Calculated properties

AlZnY (space group No. 74) by r²SCAN -> magnetic moment per atom 0.00 Bohr magnetons per atom
alpha-cristobalite SiO2, under 5 GPa pressure by PET-MAD-S 1.6 (machine-learned potential) -> cell volume per atom 11.7 Å^3/atom [expt.: SiO2 (P41212) at ambient pressure: volume = 14.36 Å³/atom (301 K, diffraction)]
FeZnOCl3 (space group No. 25) by r2SCAN+U+rVV10 -> cell volume per atom 19.9 Å^3/atom
ZrTaSi2 (space group No. 166), -1% equibiaxial strain in (0001) by GGA-PBEsol -> strain perpendicular to the (0001) plane 1.488 %
NiLi3H5 (space group No. 123) by r²SCAN -> mass per unit volume 1.98 g/cm^3, atomisation energy per atom 2.69 eV per atom, N(E_F) 0.11 per eV per atom
MoNaBr4 (space group No. 109) by a test of r2SCAN's magnetic order (no splitting calculated) -> HSE06 mean altermagnetic band splitting 0.000 eV
TlKS2 (space group No. 122) by HSE06 -> calculated band gap E_g 1.93 eV
Cr2CoO5 (space group No. 15) by GGA-PBE -> cell volume per atom 9.6 Å^3/atom
Al3Na4Si3O12Cl (space group No. 173) by HSE06 -> calculated lowest direct bandgap 6.24 eV
antifluorite Mg2Ge (space group Fm-3m), on the lattice of Mg2Si by PW91 -> calculated direct band gap 1.207 eV [expt.: unstrained Mg2Ge (antifluorite, Fm-3m): smallest direct gap = 1.64 eV (E0 transition at k = 0, tentative assignment, electroreflectance)]
ThHS (space group No. 129) by GGA-PBEsol -> magnetic moment per atom 0.00 Bohr magnetons per atom
Mn6Ni5Rb6O23 (space group No. 1) by r2SCAN+U -> formation energy -1.59 eV per atom
InSc2CuS4 (space group No. 63) by HSE06 -> calculated lowest direct bandgap 0.98 eV
Ti2WTa (space group No. 225) by PET-MAD-S 1.6 (machine-learned potential) -> wavenumber of the lowest-lying optical phonon at the Brillouin zone centre (negative if imaginary) 60.24 cm-1
PbO (space group R3) by r2SCAN+rVV10 -> mass per unit volume 9.39 g/cm^3, energy relative to competing phases 34 meV/atom, atomisation energy per atom 4.18 eV per atom [expt.: PbO (phase not stated): density = 9.4 g/cm³, cohesive energy = 662 kJ/mol (heats of formation)]
MnNaSb (space group No. 129) by r²SCAN -> mass per unit volume 4.47 g/cm^3, energy relative to competing phases -152 meV/atom, atomisation energy per atom 2.80 eV per atom [expt.: density = 4.39 g/cm³ (Cu2Sb type, measured density)]
Be3Cr2Si (space group No. 194) by r²SCAN -> mass per unit volume 4.39 g/cm^3, energy relative to competing phases 69 meV/atom, atomisation energy per atom 4.04 eV per atom, N(E_F) 0.40 per eV per atom
MnLiSb (space group No. 186) by r2SCAN+rVV10 -> mass per unit volume 4.81 g/cm^3, energy relative to competing phases 73 meV/atom, atomisation energy per atom 3.02 eV per atom
GaFeLi2Te4 (space group No. 115) by r2SCAN+rVV10, averaged at 300 K -> ⟨m_h*⟩ 1.87 m_e
rutile IrO2, +1.2% equibiaxial strain in (001) by LDA -> density of states N(E) averaged over approximately E_F ± 0.2 eV 0.488 states/eV per atom
GaAuCa (space group No. 62) by r²SCAN -> mass per unit volume 8.01 g/cm^3, atomisation energy per atom 3.55 eV per atom, N(E_F) 0.41 per eV per atom
cubic TaKO3, +0.75% equibiaxial strain in (001) by GGA-PBEsol -> wavenumber of the lowest-lying optical phonon at the Brillouin zone centre (negative if imaginary) -67.52 cm-1
AlGaSb2 (11-20) surface (space group No. 160), 11.0 Å thick layer by PBE0@PBE -> calculated direct band gap 1.773 eV
NiN2H6Br2 (space group No. 12) by r2SCAN+rVV10 -> mass per unit volume 3.28 g/cm^3, energy relative to competing phases -21 meV/atom, atomisation energy per atom 3.42 eV per atom